At the DFT-r2SCAN level, high-pressure delta-vanadium pentoxide (T/K = 300) shows a cubic forces at classical thermal displacements percent of harmonic of 14, a four phonon percent of heat carrying phonons scattering of 5 and a tunnelling percent of conductivity of 10. At the DFT-r2SCAN level, Li2Ta3N4 (P63/mmc) shows a net magnetic moment of 0.00 μB per atom. At the DFT-r2SCAN level, Ba2PdAl3 (P63/mmc) shows an interband ε2 (0.5 eV) of 33, an interband ε2 (0.75 eV) of 27, an interband ε2 (1 eV) of 24, an interband ε2 (1.25 eV) of 23, an interband ε2 (1.5 eV) of 17 and an interband ε2 (2 eV) of 15. According to DFT-r2SCAN, YZr2Cu4Si4 (Immm) (remark: metallic, and in good metals electrons carry most of the heat) has a bulk over shear modulus of 1.69, a longitudinal sound speed of 6.33 km/s, a transverse sound speed of 3.64 km/s, a mean sound speed of 4.04 km/s, a Debye temperature of 483 K and a minimum lattice thermal conductivity of 1.2 W/(m K). At the DFT-r2SCAN level, MoNaK<sub>2</sub>O<sub>3</sub>F<sub>3</sub> (P4<sub>2</sub>nm) shows an energy above hull of 57 meV/atom, a cohesive energy of 4.56 eV/atom and a density of 3.40 g/cm³. According to DFT-r2SCAN, LaTa4N6 (Cmcm) has an absorption of a small sphere in water (400 to 700 nm) of 20 μm²/μm³ and an absorption of a small sphere in water (700 to 1350 nm) of 3.3 μm²/μm³. At the DFT-r2SCAN level, silinaite (NaLiSi<sub>2</sub>O<sub>5</sub>·2H<sub>2</sub>O) shows a field gradient Vzz (Na) of 1.16 ×10²¹ V/m², a field gradient's asymmetry (Na) of 0.87, a quadrupole coupling size (Na) of 2.92 MHz, a highest NQR line (Na) of 1.64 MHz, a field gradient Vzz (Li) of -0.034 ×10²¹ V/m² and a field gradient's asymmetry (Li) of 0.44. According to r2SCAN + spin-orbit coupling, hole carriers in Zn<sub>4</sub>KP<sub>3</sub> (R-3m) (remark: The undoped crystal's own electrons and holes change the coefficient by 10 μV/K or more up to 10¹⁸ per cm³ at 600 K and up to 10¹⁹ at 900 K, and the second set's often at heavier doping and lower temperature too. Those values, of which some even have their sign reversed, hang on the gap, and on giving electrons and holes the same relaxation time. r2SCAN usually makes a gap too narrow. HSE06 gives these bands a gap of 1.17 eV) has a highest power factor over relaxation time (300 K) of 8.8 ×10¹⁰ W/(m K² s), a highest power factor over relaxation time (600 K) of 19 ×10¹⁰ W/(m K² s) and a highest power factor over relaxation time (900 K) of 29 ×10¹⁰ W/(m K² s). According to r2SCAN + spin-orbit coupling, Fe2Co (Cmmm) has a magnetic hardness parameter of 0.10 and a spin magnetisation of 2.45 T. In experiments on Fe2Co (phase not stated), the saturation magnetisation is 2.43 T (298 K, saturation induction, approximate composition). According to r2SCAN+rVV10, SnAuAg<sub>2</sub>Te<sub>4</sub> (I-42m) has a bulk modulus of 51 GPa. According to r2SCAN+rVV10 with HSE06 band edges, R-3m KLaO2(10-14) on C2/m Zn2V2O7(021) has a valence offset (film less substrate) of 2.25 eV and a conduction offset (film less substrate) of 3.93 eV. According to v2-sregTM, the (100) surface of HfRhPtIn (I-4m2) (8.4 Å film) has a work function of 4.34 eV. At the DFT-r2SCAN level, InNi<sub>4</sub>Y (F-43m) shows a density of states within about 0.4 eV of the Fermi level of 0.737 states/eV per atom. According to DFT-r2SCAN, TiP<sub>2</sub>S<sub>6</sub> (R3) has a refractive indices for light polarised (across c) of 2.932 and a refractive indices for light polarised (along c) of 2.290. At the DFT-r2SCAN level, FeMnSi<sub>4</sub> (P4/mmm) shows a colour CIELAB (L*) of 72, a colour CIELAB (a*) of -1 and a colour CIELAB (C*) of 2. According to PET-OMAD-S (machine-learned potential), Al7As2Sb5 (R3m) (+2% uniaxial strain along [11-20]) has a volume of 27.5 Å³ per atom. At the DFT (LDA) level, Zr2NbCo2 (Immm) (remark: doubtful: it includes the strain energy of another functional's geometry) shows a formation energy of -0.29 eV per atom. According to DFT-r2SCAN, PdIr<sub>2</sub>Rh<sub>3</sub> (P4/mmm) has a formation energy of 0.01 eV per atom. According to r2SCAN+rVV10 with HSE06 band edges, an aluminum(110)/copper(I) bromide (110) Schottky contact (remark: this method failed a lab check: a barrier's change between two metals on one substrate) has an electron barrier of 1.06 eV and a hole barrier of 1.13 eV. According to DFT-HSE06, FrLiAmO3 (Cmcm) has a calculated least direct gap of 1.58 eV. According to DFT-r2SCAN, Ti<sub>4</sub>SiN<sub>3</sub> (P6<sub>3</sub>/mmc) (T/K = 600) (remark: metallic, and in good metals electrons carry most of the heat; by r2SCAN, their part is 20 W/(m K) at 300 K; the lattice part leaves out scattering by electrons, so may be too high) has a lattice thermal conductivity of 7.0 W/(m K), an isotopically pure lattice thermal conductivity of 7.1 W/(m K), a lattice thermal conductivity in 100 nm grains of 5.5 W/(m K), a lattice thermal diffusivity of 2.0 mm²/s, an isochoric heat capacity of 3.53 MJ/(m³ K) and a heat capacity weighted anharmonic linewidth percent of frequency of 2.8. At the DFT-r2SCAN level, Al<sub>3</sub>RuSc<sub>12</sub> (P4/mmm) shows a field gradient Vzz (Ru) of 7.95 ×10²¹ V/m², a field gradient's asymmetry (Ru) of 0.00, a quadrupole coupling size (Ru) of 88.5 MHz and a highest NQR line (Ru) of 26.5 MHz. According to SevenNet-l3i5 (machine-learned potential), ZnSn<sub>2</sub>O<sub>2</sub>Cl<sub>2</sub> (C2/m) (remark: doubtful: it includes the strain energy of another functional's geometry) has a formation energy of -1.23 eV per atom. At the DFT-r2SCAN level, Te 3d in Sn<sub>4</sub>MgTe<sub>5</sub> (R-3m) (reference: NiTe2, in space group 164) shows a binding energy from the Fermi level of 573.01 eV, a binding energy shift of 0.39 eV, an initial state part of the shift of -0.13 eV and a screening part of the shift of 0.52 eV. According to DFT-r2SCAN, Ga8SbAs7 (F-43m) has a bulk over shear modulus of 1.53, a longitudinal sound speed of 4.93 km/s, a transverse sound speed of 2.92 km/s, a mean sound speed of 3.23 km/s, a Debye temperature of 336 K and a minimum lattice thermal conductivity of 0.73 W/(m K). At the DFT-r2SCAN level, MnCoP2 (P21/m) shows a quadrupole coupling size (Co) of 11.6 MHz and a highest NQR line (Co) of 2.40 MHz. At the r2SCAN+rVV10 level, Mo<sub>2</sub>NbSe<sub>2</sub>Te<sub>4</sub> (P3m1) ((0001) in-plane biaxial strain of -4.5%) shows a lattice constant a of 3.355 Å, a lattice constant c of 21.61 Å, a density of 7.514 g/cm³, a mean distance to the nearest neighbour of 2.654 Å, a shortest distance from Se to its first shell of neighbours of 2.575 Å and a longest distance from Se to its first shell of neighbours of 2.578 Å. At the r2SCAN+rVV10 level, a cubic cadmium sulfide (100)/calcium hydride chloride (001) junction shows a work of separation of 0.21 J/m², a shortest distance across of 2.97 Å and an interface dipole of 0.24 eV. According to r2SCANh, rhombohedral lanthanum aluminate has an isotropic shear modulus of 113 GPa, an isotropic Young's modulus of 286 GPa, an isotropic Poisson's ratio of 0.268, an elastic constant C11 of 363 GPa, an elastic constant C12 of 142 GPa and an elastic constant C13 of 106 GPa. As measured, it has a C11 of 337 GPa (Brillouin scattering and ultrasound), a C12 of 151 GPa (Brillouin scattering and ultrasound) and a C13 of 93 GPa (Brillouin scattering and ultrasound). According to r2SCAN shifted to the HSE06 gap, Hg-1212 (P4/mmm) has a refractive index at long wavelengths of 2.35, an electronic permittivity of 5.51, a refractive index at 589 nm of 2.90, a birefringence at long wavelengths of 0.274, a birefringence at 589 nm of 0.895 and an onset of direct absorption at 1 per μm of 2.40 eV. At the r2SCAN+rVV10 level, P63/mmc Tm(10-10) on I41/a SrMoO4(001) shows a shortest distance across of 2.05 Å and an interface dipole of 0.09 eV. At the DFT-r2SCAN level, Al<sub>3</sub>CuPd<sub>2</sub>Zr<sub>3</sub> (P-62m) shows a plasma frequency of 2.64 eV, a rms Fermi velocity of 3.01 ×10⁵ m/s, a resistivity times mean free path of 22.7 ×10⁻¹⁶ Ω m², a lowest plasma frequency of 1.86 eV, a highest plasma frequency of 3.75 eV and a resistivity times mean free path along best axis of 12.5 ×10⁻¹⁶ Ω m².